{"compound": "indium gallium aluminum oxide InGa2AlO6", "space_group": "R3", "system": "neutral Ga_Al, 40-atom simulation cell", "method": "HSE06@PBE", "calculated largest gap near EF [eV]": 4.265, "calculated occupied-unoccupied gap [eV]": 4.265}
{"compound": "Pb6S5Se", "space_group": "P2/m", "method": "HSE06@PBE", "calculated largest gap near EF [eV]": 0.737, "calculated occupied-unoccupied gap [eV]": 0.737}
{"compound": "indium gallium aluminum nitride InGaAlN3", "space_group": "P3m1", "system": "Ge_Al, 1-in-4 replacement", "method": "rSCAN", "calculated largest gap near EF [eV]": 0.764, "calculated occupied-unoccupied gap [eV]": 0.000}
{"compound": "gallium aluminum oxide GaAlO3", "space_group": "R-3", "measured": "GaAlO3 (alloy, R-3c): band gap = 6.45 eV (film, XPS energy-loss onset)", "method": "HSE06", "calculated largest gap near EF [eV]": 5.961, "calculated occupied-unoccupied gap [eV]": 5.961}
{"compound": "yttrium scandium gallium nitride Y2ScGaN4", "space_group": "R3m", "method": "PBE", "calculated largest gap near EF [eV]": 0.571, "calculated occupied-unoccupied gap [eV]": 0.571}
{"compound": "WMoO6", "space_group": "Pc", "system": "Cl substituting for O (site 3 of 6), 4.17% Cl", "method": "PBE", "calculated largest gap near EF [eV]": 1.255, "calculated occupied-unoccupied gap [eV]": 0.000}
{"compound": "GeO2", "space_group": "I4_1/amd", "system": "neutral V_O, 30-atom simulation cell", "measured": "undoped GeO2 (rutile, P42/mnm): band gap = 4.68 eV", "method": "mBJ", "calculated largest gap near EF [eV]": 2.467, "calculated occupied-unoccupied gap [eV]": 2.467}